Calculated properties

Task: estimate the SevenNet-l3i5 (machine-learned potential) result for Mg2LaZn2 [I4/mmm, No. 139] (under biaxial strain of -2% in the (110) plane) (remark: without LO-TO splitting).
Answer: highest zone-center phonon frequency 253 cm-1

Task: estimate the DFT-LDA result for ScVB4 [P6/mmm, No. 191] (remark: without LO-TO splitting).
Answer: highest zone-center phonon frequency 884 cm-1

Task: estimate the GGA-PBEsol result for NaPbIrH6 [P3m1, No. 156] (remark: without LO-TO splitting).
Answer: highest zone-center phonon frequency 2018 cm-1

Task: estimate the GGA-PBEsol result for CoPdAs [F-43m, No. 216] (constrained to the RuPdAs lattice) (remark: without LO-TO splitting).
Answer: highest zone-center phonon frequency 209 cm-1

Task: estimate the r2SCAN+rVV10 result for Ba3Sr3Bi2N2 [P63/mmc, No. 194] (remark: without LO-TO splitting).
Answer: highest zone-center phonon frequency 409 cm-1

Q: What does r2SCAN meta-GGA give for Hf2ZrN [Cmmm, No. 65] (+2.4% strain applied along the [010] axis) (remark: without LO-TO splitting)?
A: The highest zone-center phonon frequency is 609 cm-1.

Task: estimate the rVV10 result for CS2 (carbon bisulfide) [P42/mnm, No. 136] (at 1.5 gigapascals) (remark: without LO-TO splitting).
Answer: highest zone-center phonon frequency 1484 cm-1
As measured, CS2 (Cmce) at ambient pressure has a highest zone-centre phonon of 1530 cm⁻¹ (ATR infrared).

Q: What does r2SCAN+rVV10 give for Cs2PbO2 [P-1, No. 2] (remark: without LO-TO splitting)?
A: The highest zone-center phonon frequency is 504 cm-1.

Q: What does r2SCANh give for Ca2Ti3O8 [C2/m, No. 12] (remark: without LO-TO splitting)?
A: The highest zone-center phonon frequency is 710 cm-1.

Q: What does HSE06+D3(BJ) give for ZrPtSe2Te2 [P3m1, No. 156] (remark: without LO-TO splitting)?
A: The highest zone-center phonon frequency is 260 cm-1.

Q: What does rVV10 give for hexagonal boron nitride (+0.75% strain applied along the [1-100] axis) (remark: without LO-TO splitting)?
A: The highest zone-center phonon frequency is 1315 cm-1.
Experiment gives unstrained BN (hexagonal layered (h-BN), P63/mmc) a highest zone-centre phonon of 1365 cm⁻¹ (powder, Raman spectroscopy).

Q: What does GGA-PBEsol give for Ba2AuIn3 [Cm, No. 8] (at 2 gigapascals) (remark: without LO-TO splitting)?
A: The highest zone-center phonon frequency is 147 cm-1.

Q: What does PET-OMAD-S (machine-learned potential) give for Cs2RbTlCl4 [I4/mmm, No. 139] (remark: without LO-TO splitting)?
A: The highest zone-center phonon frequency is 136 cm-1.

Q: What does SevenNet-0 (machine-learned potential) give for Li2CdSi [Fm-3m] (remark: without LO-TO splitting)?
A: The highest zone-center phonon frequency is 310 cm-1.

Q: What does PET-OMat-S (machine-learned potential) give for V2MoRh [Fm-3m, No. 225] (remark: without LO-TO splitting)?
A: The highest zone-center phonon frequency is 223 cm-1.

Task: estimate the GGA-PBEsol result for BaAg2SnS4 [I222] (remark: without LO-TO splitting).
Answer: highest zone-center phonon frequency 341 cm-1